First-principles data

MnAsSe (P21/c) by r2SCAN => PDOS(EF) of manganese 3d orbitals per eV per atom of Mn 0.14, PDOS(EF) of arsenic 4s orbitals per eV per atom of As 0.012, PDOS(EF) of arsenic 4p orbitals per eV per atom of As 0.36, PDOS(EF) of selenium 4p orbitals per eV per atom of Se 0.14
pyrochlore indium germanate, V_In, defect formation energy minimized over growth conditions by r2SCAN with HSE06 band edges => defect formation enthalpy with the Fermi energy at midgap 4.64 eV
monoclinic CaB2S4 (P21/c) by r2SCAN => energy above the ground-state hull 14 meV per atom, cohesive energy Ec 4.80 eV atom⁻¹, ρ 2.51 g/cm³
monoclinic calcium scandium silicide CaSc2Si2 (P21/c) by r2SCAN (remark: the magnetic order is undecided) => maximum local magnetic moment 0.12 μ_B, saturation magnetization 0.04 T, absolute value of the spin polarization at EF 28 %, lowest energy among non-FM spin configurations, referenced to FM 3 meV per magnetic atom
triclinic MgMoO4·H2O (P-1) by r2SCAN => specific heat capacity at constant volume cV (T = 298 K) 0.727 J/g·K
rhombohedral strontium rhodium fluoride SrRhF6 (R-3m), V_F^0, periodic cell with 24 atoms by r2SCAN (remark: doubtful: the cells may differ in a second way, such as a distortion that only some of them made, so their differences needn't come from the stated change) => DOS near EF (about ±0.4 eV) 0.297 states/eV per atom, spin polarisation in the vicinity of the Fermi level -68.33 %
BaSr2O3 (Immm), Sr on Ba's site, in the growth that favours it most by r2SCAN with HSE06 band edges (remark: Its formation energy is below zero at every Fermi level, so either the crystal takes up this defect in bulk, or a competing phase that would limit it isn't listed) => defect formation enthalpy with the Fermi energy at midgap -0.24 eV
Ca2SnO4 (Imma) by r2SCAN => pressure derivative of the band gap 32.1 meV/GPa, calculated V(dE_g/dV) -3.66 eV, calculated dE_g^dir/d ln V -3.90 eV, bulk modulus of elasticity 114 GPa [measured: Ca2SnO4 (orthorhombic Pb2PtO4-type, Pbam): bulk modulus = 125 GPa (300 K, high-pressure synchrotron powder XRD)]
hexagonal barium zinc germanate (P63) by r2SCAN+rVV10 => magnetic moment per atom 0.00 μ_B/atom
orthorhombic yttrium cobalt copper germanide Y2CoCuGe4 (Amm2) by r2SCAN => mean Y Bader volume 15.8 Å³, mean Co Bader volume 14.3 Å³, mean Cu Bader volume 14.9 Å³, mean Ge Bader volume 20.6 Å³
tetragonal intermetallic HfTi4Ni (P4/mmm) by r2SCAN => unscreened Drude plasma frequency ħω_p 3.72 eV, minimum unscreened ħω_p over polarizations 3.19 eV, ħω of the lowest plasmon 9.38 eV, −ε1/ε2 at 633 nm 0.41, total solar absorptance of an opaque surface 38 %, luminous transmittance T_lum for a 10 nm thin film 28 %
triclinic Sc2Te5O13 (P-1), absolute temperature 300 K by r2SCAN+rVV10 => phonon frequency below which 50% of the heat is carried 38 cm^-1, phonon frequency below which 90% of the heat is carried 118 cm^-1